First-principles data

| compound | symmetry | expt. | theory | result |
|---|---|---|---|---|
| SrScSi | P4/nmm | - | DFT-r2SCAN | largest spin moment within a sphere 0.43 μB |
| intermetallic CeCdTl | P6<sub>3</sub>/mmc, No. 194 | - | DFT-r2SCAN | largest spin moment within a sphere 1.26 μB |
| intermetallic Ti<sub>5</sub>Mn<sub>4</sub>Rh | P4/mmm, No. 123 | - | DFT-r2SCAN | largest spin moment within a sphere 2.27 μB |
| MnCa<sub>2</sub>SbO<sub>6</sub> | P2<sub>1</sub>/m, No. 11 | - | r²SCAN+U | largest spin moment within a sphere 3.40 μB; best other order less best altermagnet -6.7 meV per magnetic atom |
| cesium neptunium selenide Cs<sub>2</sub>NpSe<sub>3</sub> | C2/m, No. 12 | - | r²SCAN+rVV10 | largest spin moment within a sphere 3.09 μB |
| Cr3GeN | P-421m | - | DFT-r2SCAN | largest spin moment within a sphere 2.51 μB; best other order less best altermagnet -117 meV per magnetic atom |
| cubanite (CuFe2S3) | Pnma | ordered moment = 3.2 μB (orthorhombic cubanite, single crystal, for Fe, neutron diffraction) | DFT-r2SCAN | largest spin moment within a sphere 3.24 μB; mean spin splitting in the top 1 eV of filled states 0.019 eV; mean spin splitting in the bottom 1 eV of empty states 0.017 eV; best other order less best altermagnet 90 meV per magnetic atom |
| YFe2Co2B | Cmm2 | YFe2Co2B (P6/mmm): ordered moment = 2 μB (for Fe, 300 K, 2c site, neutron diffraction) | DFT-r2SCAN | largest spin moment within a sphere 2.89 μB |
| MnCoGa2 | I4/mmm | - | DFT-r2SCAN | largest spin moment within a sphere 3.53 μB |
| Ce3Si2S8Cl | C2/c | - | DFT-r2SCAN | largest spin moment within a sphere 0.99 μB |
| copper chromium oxide Cu<sub>3</sub>Cr<sub>4</sub>O<sub>12</sub> | Im-3, No. 204 | - | r²SCAN+U | largest spin moment within a sphere 1.86 μB |
| intermetallic Mn<sub>2</sub>Ni | Pnma, No. 62 | - | DFT-r2SCAN | largest spin moment within a sphere 3.70 μB; best other order less best altermagnet -51 meV per magnetic atom |
| LuOsO4 | P-1 | - | DFT-r2SCAN | largest spin moment within a sphere 1.11 μB |
| copper iron scandium oxide Cu<sub>2</sub>FeScO<sub>4</sub> | P-3m1, No. 164 | - | r²SCAN+U | largest spin moment within a sphere 4.00 μB |
| potassium manganese tin chloride K<sub>2</sub>MnSnCl<sub>6</sub> | P-1, No. 2 | - | r²SCAN+U+rVV10 | largest spin moment within a sphere 4.47 μB |
| intermetallic ScCr<sub>2</sub>Ga<sub>4</sub> | I4/mmm, No. 139 | - | DFT-r2SCAN | largest spin moment within a sphere 3.01 μB |
| CsOsH2Br8 | P-1 | - | r²SCAN+rVV10 | largest spin moment within a sphere 1.64 μB |
| yttrium silver fluoride Y<sub>2</sub>Ag<sub>5</sub>F<sub>12</sub> | C2/m, No. 12 | - | DFT-r2SCAN | largest spin moment within a sphere 0.44 μB |
| tin vanadium selenide SnVSe<sub>2</sub> | P6<sub>3</sub>/mmc, No. 194 | - | DFT-r2SCAN | largest spin moment within a sphere 1.22 μB |
| lanthanum manganese carbide La<sub>2</sub>Mn<sub>2</sub>C<sub>3</sub> | C2/m, No. 12 | - | DFT-r2SCAN | largest spin moment within a sphere 1.62 μB |
| barium rhodium oxide Ba<sub>3</sub>Rh<sub>2</sub>O<sub>7</sub> | I4/mmm, No. 139 | - | DFT-r2SCAN | largest spin moment within a sphere 0.56 μB |
| intermetallic ScV<sub>4</sub>Ru<sub>5</sub> | P4/mmm, No. 123 | - | DFT-r2SCAN | largest spin moment within a sphere 0.74 μB |
| yttrium zirconium cobalt boride YZrCo<sub>8</sub>B<sub>2</sub> | Cmmm, No. 65 | - | DFT-r2SCAN | largest spin moment within a sphere 1.93 μB |
| Sc | P63/mmc | - | DFT-r2SCAN | largest spin moment within a sphere 0.48 μB |
| TcRb<sub>2</sub>Br<sub>2</sub>Cl<sub>4</sub> | I4/mmm, No. 139 | - | r²SCAN+rVV10 | largest spin moment within a sphere 2.07 μB |
| intermetallic Ti<sub>3</sub>MnPt<sub>12</sub> | P4/mmm, No. 123 | - | DFT-r2SCAN | largest spin moment within a sphere 4.23 μB |
| TlCoS<sub>2</sub>O<sub>8</sub> | C2/m, No. 12 | - | r²SCAN+U | largest spin moment within a sphere 3.06 μB |
| ytterbium chromium carbide Yb<sub>2</sub>Cr<sub>2</sub>C<sub>3</sub> | C2/m, No. 12 | - | DFT-r2SCAN | largest spin moment within a sphere 0.70 μB |
| ytterbium nickel boride YbNi<sub>4</sub>B | P6/mmm, No. 191 | - | DFT-r2SCAN | largest spin moment within a sphere 0.49 μB |
| cesium indium titanium iodide Cs<sub>2</sub>InTiI<sub>6</sub> | C2/m, No. 12 | - | r²SCAN+U+rVV10 | largest spin moment within a sphere 1.00 μB |
| Fe(H<sub>2</sub>PO<sub>4</sub>)<sub>2</sub>·2H<sub>2</sub>O | P2<sub>1</sub>/c, No. 14 | - | r²SCAN+U+rVV10 | largest spin moment within a sphere 3.51 μB; mean spin splitting in the top 1 eV of filled states 0.000 eV; mean spin splitting in the bottom 1 eV of empty states 0.004 eV; best other order less best altermagnet -0.1 meV per magnetic atom |
| intermetallic V<sub>2</sub>Rh<sub>3</sub>In | P4/mmm, No. 123 | - | DFT-r2SCAN | largest spin moment within a sphere 1.07 μB |